First-principles data

| Formula | Space group | System | Functional | Remark | Relative DMFT spectral weight of the magnetic ions at the poorer gap edge (taken as 0 for no gap or a gap set by a wide band) [%] | Electronic heat capacity coefficient by DMFT [mJ/(mol K²)] | measured |
|---|---|---|---|---|---|---|---|
| ZrNiBi | F-43m | - | PBEsol+DMFT at 600 K with a fixed double counting | - | 0.00 | 4.8 | - |
| monoclinic CaCoSi₂ | P2₁/m | - | PBEsol+DMFT at 600 K with a fixed double counting | - | 0.00 | 3.6 | - |
| orthorhombic Y₃Ni₂Ga₇ | Cmmm | - | PBEsol+DMFT at 600 K with a fixed double counting | - | 0.00 | 14.8 | - |
| tetragonal Fe₂GaSi | P4/mmm | - | r²SCAN+DMFT at 600 K with a fixed double counting | - | 0.00 | 9.2 | - |
| orthorhombic cobalt monophosphide (CoP) | Pnma | double counting: fixed, bands: r2scan, kelvin: 600 | r²SCAN+DMFT at 600 K with a fixed double counting | - | 0.00 | 2.8 | - |
| orthorhombic VTe₃ | Cmcm | - | r²SCAN+DMFT at 600 K with a fixed double counting | - | 0.00 | 6.4 | - |
| ZrTiC | C2/m | - | PBEsol+DMFT at 600 K with a fixed double counting | - | 0.00 | 5.07 | - |
| monoclinic Hf₂Ti₂C₃ | C2/m | - | PBEsol+DMFT at 600 K with a fixed double counting | - | 0.00 | 6.72 | - |
| orthorhombic Co₅Ge | Cmmm | - | r²SCAN+DMFT at 600 K with a fixed double counting | - | 0.00 | 53.4 | - |
| tetragonal Ti₃WC₄ | I4/mmm | - | r²SCAN+DMFT at 600 K with a fixed double counting | - | 0.00 | 5.36 | - |
| monoclinic MgTi₅N₆ | C2/m | - | r²SCAN+DMFT at 600 K with a fixed double counting | - | 0.00 | 11.4 | - |
| tetragonal TiGa₆ | I4/mmm | double counting: fixed, bands: r2scan, kelvin: 600 | r²SCAN+DMFT at 600 K with a fixed double counting | - | 0.00 | 7.14 | - |
| Ti5Sn | P21/m | double counting: fixed, bands: pbesol, kelvin: 600 | PBEsol+DMFT at 600 K with a fixed double counting | - | 0.00 | 17.16 | - |
| orthorhombic HfTiP | Pnma | - | r²SCAN+DMFT at 600 K with a fixed double counting | - | 0.00 | 6.72 | - |
| tetragonal CoZn₂ | I4/mmm | - | PBEsol+DMFT at 600 K with a fixed double counting | - | 0.00 | 9 | - |
| monoclinic Mn₅NiSi₆ | P2₁/m | - | r²SCAN+DMFT at 600 K with a fixed double counting | - | 0.00 | 80 | - |
| tetragonal Ni₈Ir | I4/mmm | - | PBEsol+DMFT at 600 K with a fixed double counting | - | 0.00 | 99.9 | - |
| full-Heusler Mn₂TiSi | - | double counting: fixed, bands: r2scan, kelvin: 600 | r²SCAN+DMFT at 600 K with a fixed double counting | - | 0.00 | 22.0 | - |
| tetragonal Nb₂V₄InSn | P4/mmm | double counting: fixed, bands: pbesol, kelvin: 600 | PBEsol+DMFT at 600 K with a fixed double counting | - | 0.00 | 54.4 | - |
| monoclinic HfTaCrMn₂SiH₃ | Cm | double counting: fixed, bands: r2scan, kelvin: 600 | r²SCAN+DMFT at 600 K with a fixed double counting | - | 0.00 | 54.9 | - |
| orthorhombic FeCo₂Al₈ | Immm | - | PBEsol+DMFT at 600 K with a fixed double counting | - | 0.00 | 17.2 | - |
| tetragonal Hf₄TiC₅ | I4/m | - | PBEsol+DMFT at 600 K with a fixed double counting | - | 0.00 | 3.2 | - |
| cubic Ti₃Mn₄Al | Im3̄m | double counting: fixed, bands: r2scan, kelvin: 600 | r²SCAN+DMFT at 600 K with a fixed double counting | - | 0.00 | 50.4 | - |
| cubic Ti₂Fe₂C | Fd3̄m | double counting: fixed, bands: pbesol, kelvin: 600 | PBEsol+DMFT at 600 K with a fixed double counting | - | 0.00 | 34.0 | - |
| monoclinic NaFe₄Sb₁₂ | Cm | - | PBEsol+DMFT at 600 K with a fixed double counting | - | 0.00 | 83 | NaFe4Sb12 (Im-3): Sommerfeld coefficient = 145 mJ/(mol K²) (below 14 K, from the heat capacity, on a polycrystal) |
| monoclinic Hf₂NiAs | P2₁/m | - | PBEsol+DMFT at 600 K with a fixed double counting | - | 0.00 | 6.48 | - |
| PrMg2Ni | Cmcm | - | r²SCAN+DMFT at 600 K with a fixed double counting | 4f levels left out | 0.00 | 6.52 | - |
| rhombohedral Ti₂(CN₂)₃ | R3̄c | double counting: fixed, bands: r2scan, kelvin: 600 | r²SCAN+DMFT at 600 K with a fixed double counting | - | 0.00 | 43 | - |
| trigonal V₃Mn₂Fe | P3̄m1 | double counting: fixed, bands: pbesol, kelvin: 600 | PBEsol+DMFT at 600 K with a fixed double counting | - | 0.00 | 42 | - |
| rhombohedral Sc₄Fe₂NiBe | R3̄m | double counting: fixed, bands: pbesol, kelvin: 600 | PBEsol+DMFT at 600 K with a fixed double counting | - | 0.00 | 28.0 | - |
| cubic Ti₂CrMn | Fm3̄m | double counting: fixed, bands: r2scan, kelvin: 600 | r²SCAN+DMFT at 600 K with a fixed double counting | - | 0.00 | 34.4 | - |
| orthorhombic Ti₂NbCr₃Si₃ | Amm2 | double counting: fixed, bands: r2scan, kelvin: 600 | r²SCAN+DMFT at 600 K with a fixed double counting | - | 0.00 | 42.3 | - |